C33: theory against experiment

CaCu5-type LaNi5 (P6/mmm). Calculations give 260 GPa with PBE, 276 GPa with optB86b-vdW and 280 GPa with r2SCAN. In the lab it is 230 GPa (hexagonal).

calcite-type MnCO3. Calculations give 112 GPa with PBE, 124 GPa with r2SCAN and 122 GPa with PBEsol. Experiment gives 133 GPa (Brillouin scattering).

rutile-type ZnF2. Calculations give 201 GPa with PBE0, 199 GPa with HSE06 and 179.8 GPa with PBE. Measurements give 192.2 GPa.

2H-MoTe2. Calculations give 46.79 GPa with rev-vdW-DF2, 58.5 GPa with LDA and 43.5 GPa with r²SCAN+rVV10. In the lab it is 54 GPa (Raman interlayer breathing mode frequencies).

hexagonal close-packed Ru. Calculations give 733.5 GPa with LDA, 708.1 GPa with PBEsol and 642 GPa with PBE. Experiment gives 624 GPa (hexagonal, single crystal, 298 K) and 624.2 GPa (hcp, single crystal, 298 K, adiabatic).

TeO2 (P43212). Calculations give 153.7 GPa with PET-OMAD-S (machine-learned potential), 119.5 GPa with PBE and 123.2 GPa with PBEsol. Experiment gives 108.5 GPa.

scheelite-type PbMoO4. Calculations give 98.6 GPa with r2SCAN, 96.06 GPa with PBEsol and 104 GPa with LDA. In the lab it is 92 GPa (wulfenite, 298 K), 91.7 GPa (single crystal) and 93.2 GPa (single crystal).

phenakite (Be2SiO4). Calculations give 422 GPa with r²SCAN0, 403 GPa with PBE0 and 403 GPa with LDA. Experiment gives 391 GPa.

alpha-MnAs (P63/mmc). Calculations give 112 GPa with r2SCAN. In the lab it is 119 GPa (single crystal, inverted from compliances measured by Dörfler and Bärner).

white tin (Sn). Calculations give 90.76 GPa with r2SCAN, 96.4 GPa with PBEsol and 93.82 GPa with LDA. In the lab it is 90.6 GPa, 87 GPa (tetragonal, single crystal, 293 K) and 88 GPa (β, 301 K).

D023 ZrAl3. Calculations give 219 GPa with r2SCAN, 203.5 GPa with PBE and 186.8 GPa with PET-OMat-S (machine-learned potential). Experiment gives 208.3 GPa (295 K).

rutile MnF2 (P42/mnm). Calculations give 176 GPa with LDA, 161 GPa with PBEsol and 150 GPa with PBE. In the lab it is 162.8 GPa (rutile, single crystal, ultrasonic light diffraction).